Computed values

the RPA on formation and cohesion (on PBEsol's orbitals) run on CaRh₂Si₂ in I4/mmm finished: RPA energy of formation ΔEf = -0.92 eV per atom, E_coh (RPA) = 5.13 eV per atom
the RPA on formation and cohesion (on PBEsol's orbitals) run on strontium triarsenide in C2/m finished: RPA energy of formation ΔEf = -0.62 eV per atom
the RPA on formation and cohesion (on PBEsol's orbitals) run on Rh₂TiAl in Fm3̄m (remark: from hcp Ti) finished: RPA energy of formation ΔEf = -0.99 eV per atom
the RPA on formation and cohesion (on PBEsol's orbitals) run on BaYPd2 in Pmmn finished: RPA energy of formation ΔEf = -0.70 eV per atom, E_coh (RPA) = 3.91 eV per atom
the RPA on formation and cohesion (on PBEsol's orbitals) run on barium monoaluminate in Ama2 finished: RPA energy of formation ΔEf = -3.33 eV per atom, E_coh (RPA) = 5.87 eV per atom [experiment: BaAl2O4 (P63): formation enthalpy -2326 kJ/mol]
the RPA on formation and cohesion (on PBEsol's orbitals) run on Sc2Au2In in P4/mbm (remark: from fcc In) finished: RPA energy of formation ΔEf = -0.77 eV per atom
the RPA on formation and cohesion (on PBEsol's orbitals) run on platinum diantimonide in Pnnm finished: RPA energy of formation ΔEf = -0.51 eV per atom [experiment: PtSb2 (Pa-3): formation enthalpy -161 kJ/mol (at 298 K, by direct synthesis calorimetry)]
the RPA on formation and cohesion (on PBE's orbitals) run on Ba2RuH6 in Fm-3m finished: RPA energy of formation ΔEf = -0.59 eV per atom, E_coh (RPA) = 3.27 eV per atom
the RPA on formation and cohesion (on PBE's orbitals) run on rock-salt ScAs in Fm-3m finished: RPA energy of formation ΔEf = -1.47 eV per atom, E_coh (RPA) = 4.71 eV per atom [experiment: formation enthalpy -272.7 kJ/mol (NaCl type, 298 K), cohesive energy 227 kcal/mol, or 4.92 eV per atom (six-coordinate structure)]
the RPA on formation and cohesion (on PBEsol's orbitals) run on NaNbN₂ in P6₃/mmc finished: RPA energy of formation ΔEf = -0.80 eV per atom
the RPA on formation and cohesion (on PBEsol's orbitals) run on cuprous nitride in Pm3̄m finished: RPA energy of formation ΔEf = 0.28 eV per atom, E_coh (RPA) = 3.34 eV per atom [experiment: formation enthalpy 74.4 kJ/mol (D0_9, 298.15 K)]
the RPA on formation and cohesion (on PBEsol's orbitals) run on Ba₂Pt in R3̄m finished: RPA energy of formation ΔEf = -0.62 eV per atom
the RPA on formation and cohesion (on PBEsol's orbitals) run on YPtZn₂ in Cmcm finished: RPA energy of formation ΔEf = -0.76 eV per atom
the RPA on formation and cohesion (on PBEsol's orbitals) run on barium orthovanadate in R3̄m finished: RPA energy of formation ΔEf = -3.02 eV per atom, E_coh (RPA) = 5.68 eV per atom
the RPA on formation and cohesion (on PBEsol's orbitals) run on CsAuO₂ in Cmcm finished: RPA energy of formation ΔEf = -0.83 eV per atom, E_coh (RPA) = 3.00 eV per atom
the RPA on formation and cohesion (on PBEsol's orbitals) run on lithium monosilicide in I4₁/a finished: RPA energy of formation ΔEf = -0.19 eV per atom, E_coh (RPA) = 3.10 eV per atom [experiment: formation enthalpy -37 kJ/mol (at 298 K, from hydrogen sorption equilibria)]
the RPA on formation and cohesion (on PBEsol's orbitals) run on Cs₂PoBr₆ in Fm3̄m finished: RPA energy of formation ΔEf = -1.31 eV per atom, E_coh (RPA) = 2.37 eV per atom
the RPA on formation and cohesion (on PBEsol's orbitals) run on LaPt in Cmcm finished: RPA energy of formation ΔEf = -1.11 eV per atom [experiment: formation enthalpy -199 kJ/mol (298 K, high temperature calorimetry)]
the RPA on formation and cohesion (on PBEsol's orbitals) run on scandium sesquisulfide in Immm finished: RPA energy of formation ΔEf = -2.13 eV per atom, E_coh (RPA) = 5.19 eV per atom [experiment: Sc2S3 (Fddd): formation enthalpy -2.4284 eV/atom (298 K), cohesive energy 5.71 eV per atom (heats of formation)]